First-principles data

crystal & space group & case & functional & result & experimental value \\
\hline
Ag₂AlBS₄ & I4̄ & Cᵢ & r2SCAN, against HSE06's band edges & position of the defect's donor level below E_CBM 2.26 eV; acceptor transition level relative to the valence band maximum 1.81 eV; deepest defect transition level, from the nearer of the VBM and CBM 1.42 eV & - \\
Ca₃In₃Al & C2/m & - & r2SCAN meta-GGA & worst-axis resistivity scaling figure of merit ρ_0 × λ 44.3 ×10⁻¹⁶ Ω m² & - \\
ZnMnSiO₅ & P1̄ & - & r2SCAN+U & computed E_gap 2.03 eV & - \\
Al₂HfO₅ & Cmcm & - & r2SCAN meta-GGA & ε_∞ 3.34; index of refraction (n) 1.83; birefringence 0.073; below-bandgap Fresnel reflectance 0.086; optical polarizability 9.24 Å³ per formula unit; highest polar LO phonon frequency 932 cm-1 & - \\
Hf₂TiNi₃PdAs₄ & Pm & - & r2SCAN meta-GGA & D(E_F) with spin-orbit interaction 0.16 per eV per atom & - \\
LaY₂Zn₄Si₄ & Immm & - & r2SCAN meta-GGA & mean Bader basin volume V_Bader of La 21.5 Å³; mean Bader basin volume V_Bader of Y 16.6 Å³; mean Bader basin volume V_Bader of Zn 17.0 Å³; mean Bader basin volume V_Bader of Si 21.9 Å³ & - \\
ScNb₂Al & P4/mmm & - & r2SCAN meta-GGA & mean Bader basin volume V_Bader of Sc 11.1 Å³; mean Bader basin volume V_Bader of Nb 21.1 Å³; mean Bader basin volume V_Bader of Al 20.2 Å³ & - \\
KCaClBr₂ & Cmcm & - & TM & volume per atom 29.7 Å³ per atom & - \\
TlMnHfS₃ & Cmcm & - & r2SCAN meta-GGA & NN Mn–S separation 2.33 Å; NN Hf–S separation 2.59 Å; NN Tl–S separation 3.23 Å & - \\
RaCoAm2S5 & I4/mcm & - & HSE06 hybrid DFT & computed E_gap 1.14 eV & - \\
C₁₄H₁₂INTe & P1̄ & - & r2SCAN+rVV10 & volume per atom 11.6 Å³ per atom & - \\
CsAuF5 & C2/m & - & HSE06 hybrid DFT & E_form -1.59 eV/atom & - \\
Sr2NiPdIn4 & Amm2 & - & r2SCAN meta-GGA & elastic constant C11 94.3 GPa; elastic constant C12 53.9 GPa; elastic constant C13 29.2 GPa; elastic constant C22 101 GPa; elastic constant C23 38.0 GPa; elastic constant C33 57.9 GPa & - \\
Na₅Cr(PO₄)₂F₂ & P3̄ & - & r2SCAN+U & net magnetic moment μ 0.17 Bohr magnetons per atom & - \\
lanthanum tristannide & R3̄m & - & DFT-LDA & modulus of elasticity in shear 24 GPa; Young's modulus 64 GPa & LaSn3 (Pm-3m): Young's modulus 64 GPa (nanoindentation) \\
BaCo2(PO4)2 & P-3 & - & HSE06, on the structure from r2SCAN+U, of the electrons alone, at long wavelengths & refractive index from the HSE06 hybrid functional 1.612; HSE06-calculated refractive-index anisotropy Δn 0.004 & - \\